Experimental results

Experiments find that PH12C6N3 (R3m, hexagonal axes, Z = 3, diffraction) has a cell volume V of 561.2 Å³.
Experiment gives TaPbSe2 (P-6m2, 4 atoms per cell, 295 K, powder X-ray diffraction) a cell volume V of 96.26 Å³.
Experiment gives NiFe2O4 (spinel, Fd-3m, Z = 8, synthetic) a cell volume V of 579.9 Å³.
Experiment gives Li3U7P5O35 (P-421m, 100 atoms per cell, diffraction) a cell volume V of 1437 Å³.
Experiment gives HfNiSn (F-43m, Z = 4, powder XRD) a cell volume V of 226 Å³.
Experiment gives KErO2 (R-3m, hexagonal axes, Z = 3) a cell volume V of 189.3 Å³.
Experiments find that EuPdGe3 (BaNiSi3 type, I4mm, Z = 2) has a cell volume V of 200.7 Å³.
Experiment gives Ca(FeSb3)4 (Im-3, 34 atoms per cell, powder X-ray diffraction) a cell volume V of 767.6 Å³.
Experiments find that KCrCuF6 (P21/c, Z = 4, diffraction) has a cell volume V of 486 Å³.
Experiment gives Na15Sn4 (D8_6, I-43d, Z = 4) a cell volume V of 2269 Å³.
Experiment gives LuN (Fm-3m, Z = 4, diffraction) a cell volume V of 108.3 Å³.
Experiment gives CuTi (θ-CuTi, P4/nmm, 4 atoms per cell) a cell volume V of 57.56 Å³.